We ran r²SCAN+U on SrCoRuO5 (space group No. 14) and found that its formation energy per atom is -1.76 eV/atom.

When Sr2Cu2MgO2Se2 (space group No. 139) (under 8 GPa) is calculated with HSE06 hybrid DFT, the a is 3.987 Å, the lattice constant c is 17.53 Å, the density ρ is 6.157 g/cc, the nearest-neighbor distance averaged over all atoms is 2.325 Å, the minimum first-shell coordination distance d_min of Mg is 1.994 Å and the longest Mg–neighbour distance in the first coordination sphere is 1.994 Å.

We ran r²SCAN+rVV10 on WCoGe (space group No. 62) and found that its cell volume per atom is 13.1 Å³/atom.

We ran r²SCAN+U+rVV10 on LiAgFeBr5 (space group No. 15) and found that its magnetic moment is 0.00 μB per atom.

We ran r2SCAN meta-GGA on anti-ReO3-type Na3N and found that its magnetic moment is 0.00 μB per atom.

When Ga4SnSb2Se (space group No. 121) (at T = 600 K) is calculated with r²SCAN+rVV10, the median free path of the heat carriers is 67 nm, the median phonon group velocity (heat-carrying modes) is 2.1 km/s and the median lifetime of the phonons responsible for heat conduction is 33 ps.

When SrAuScSe3 (space group No. 11) is calculated with r2SCAN meta-GGA, the shear modulus of elasticity is 20.2 GPa, the elastic modulus (E) is 53.8 GPa, the Poisson's ratio σ is 0.33, the density ρ is 6.48 g/cc, the bulk modulus is 51.6 GPa and the universal anisotropic index is 3.5.

We ran r²SCAN with HSE06 band edges on a Cl substitutional on O in cubic BaSnO3 (remark: further charges may be stable) and found that its charge-state transition level (+1/0) referenced to the VBM is 2.50 eV and its charge-state transition level (+1/0) under the CBM is 0.01 eV.

We ran r²SCAN+rVV10 on C16H14FeN6S4 (space group No. 2) and found that its principal EFG component Vzz at the Fe site is 13.8 ×10²¹ V/m² and its asymmetry parameter of the electric field gradient at Fe is 0.81.

When CaY2SnC (space group P4/mmm) is calculated with r2SCAN meta-GGA, the interband ε2 at 3 eV is 16 and the interband ε2 at 5 eV is 7.7.

We ran r2SCAN meta-GGA on SrWN3 (space group No. 12) and found that its cV(298 K) is 0.296 J/g·K.

When ilmenite ZnSnO3 is calculated with HSE06 hybrid DFT, the theoretical energy gap is 3.36 eV. In experiments on it, the band gap is 3.7 eV (powder, optical absorption).

We ran r2SCAN meta-GGA on Sc3Zn2In3 (space group No. 189) and found that its Fermi-level density of states is 0.59 per eV per atom.

When V2Rh3Ge (space group No. 65) is calculated with r2SCAN meta-GGA, the magnetic moment is 0.13 μB per atom.

We ran r²SCAN+rVV10 on HoTe (100) [Fm-3m] on a VH2 (111) [Fm-3m] substrate and found that its work of separation W_sep is 1.08 J m⁻², its shortest distance across the interface is 2.08 Å and its contact potential difference is -1.16 eV.

We ran r2SCAN meta-GGA on NbCo7 (space group No. 225) and found that its magnetic moment is 1.21 μB per atom.

We ran r²SCAN linear response, Monte Carlo on ordered CoSe0.375S1.625 (space group No. 146) (transition: Curie) and found that its TC from linear-response Jij is 436 K.

When IrPdSb4 (space group No. 14) is calculated with r2SCAN meta-GGA, the unscreened free-electron (Drude) plasma energy is 3.05 eV, the minimum principal-axis bare plasma energy ħω_p,min is 2.79 eV, the first (lowest) plasmon energy is 17.28 eV, the solar absorptance of an opaque sample is 46 %, the visible light transmittance of a 10 nm film is 16 % and the bandwidth of hyperbolic dispersion is 0.00 eV.

When Ti5In4 (space group No. 139) is calculated with r2SCAN meta-GGA, the principal EFG component Vzz at the In site is -7.82 ×10²¹ V/m², the asymmetry parameter of the electric field gradient at In is 0.04, the In NQCC (absolute value) is 146 MHz and the highest pure quadrupole resonance frequency of indium is 24.3 MHz.

We ran DFT (PBEsol) on a neutral Ti vacancy (14-fold site) in Ti5Ge3 (space group Fmmm) (32-atom cell, Ti-rich) and found that its energy of formation is 2.58 eV.

We ran HSE06 hybrid DFT on BaRhS2 (space group No. 63) and found that its theoretical energy gap is 0.00 eV.

We ran HSE06 hybrid DFT on a Ni vacancy defect in O1-NiO2 and found that its charge-state transition level (+1/0) referenced to the VBM is 1.32 eV, its charge-state transition level (+1/0) under the CBM is 1.17 eV, its charge-state transition level (0/−1) referenced to the VBM is 1.90 eV and its charge-state transition level (0/−1) under the CBM is 0.59 eV.

When a WSiO5(110) slab (space group No. 15) (outermost layer Si, subsurface 2 O, from the bulk band edges) is calculated with r2SCAN meta-GGA, the surface ionization energy is 8.43 eV.

When B vacancy in Ba3(BO3)P (space group P63/mmc) is calculated with r²SCAN with HSE06 band edges (remark: further charges may be stable), the no. of unpaired electrons for defect charge -1 is 0.00, the no. of unpaired electrons for defect charge -2 is 1 and the no. of unpaired electrons for defect charge -3 is 0.00.

We ran r2SCAN meta-GGA on La3Os3O11 (space group No. 201) (along: 1 0 0) and found that its ideal strength in ⟨100⟩ tension is 14.0 GPa and its elongation at peak tensile stress is 7 %.

We ran r2SCAN meta-GGA on Mg2ZnIn (space group No. 47) and found that its bare plasma frequency ωpl is 8.88 eV, its Fermi velocity vF (rms) is 13.0 ×10⁵ m/s, its resistivity–mean free path product (ρλ) is 8.63 ×10⁻¹⁶ Ω m², its smallest principal plasma frequency is 8.74 eV, its maximum plasma frequency is 9.10 eV and its resistivity–mean free path product along the best axis is 8.09 ×10⁻¹⁶ Ω m².

We ran HSE06+BSE on SnSiO4 (space group Cmmm) and found that its index of refraction n at a wavelength of 589 nm accounting for electron-hole attraction is 1.963.

When Rb3FeO3 (space group No. 12) is calculated with r²SCAN+U, the average on-site harmonic force constant for rubidium is 46 N/m, the average on-site harmonic force constant for iron is 321 N/m and the average on-site harmonic force constant for oxygen is 132 N/m.

We ran r2SCAN meta-GGA on TiRu7O16 (space group No. 71) and found that its K0 is 262 GPa.

We ran r2SCAN meta-GGA on manganese dissolved at low concentration in YbPdIn2 (space group No. 63) (remark: it replaces In) and found that its dissolution enthalpy under solute-saturated conditions is 0.28 eV, its solute misfit volume is -4.7 Å³ per solute atom and its magnetic moment m of the solute is 4.2 μB.

We ran HSE06 hybrid DFT on a pair made of an Al substitutional on Zn and a Te vacancy defect in ZnTe (remark: the host may rearrange around Al_Zn–v_Te(-1); Al_Zn–v_Te can rearrange into a lower defect) and found that its total magnetization for charge state q = -1 is 0 μB.

We ran r²SCAN-L on RbYS2 (space group No. 194) (+2.25% biaxial (10-10) strain at constant perpendicular cell length) and found that its theoretical energy gap is 2.60 eV. In the lab, RbYS2 (R-3m) shows a band gap of 4.04 eV (doped, band edge in photoluminescence excitation).